DFT results

Ni2AgCuIn2 (space group P3m1), -3% biaxial strain in the (11-20) plane, other dimensions held; r2SCAN meta-GGA; lowest ω_opt(Γ) (< 0 if imaginary) 86.28 cm^-1
alpha-quartz GeO2, +6.75% shear strain between [1-100] and [11-20]; r2SCAN meta-GGA; lowest ω_opt(Γ) (< 0 if imaginary) 117.4 cm^-1; ⟨ε_∞⟩ 2.957; long-wavelength index of refraction (isotropic average) 1.720 [measured: unstrained GeO2 (P42/mnm): electronic permittivity = 4.1 (in the basal plane); unstrained GeO2 (crystalline, 4-coordinated Ge, P3121): refractive index = 1.708 (at 589 nm, mean over crystal directions if anisotropic)]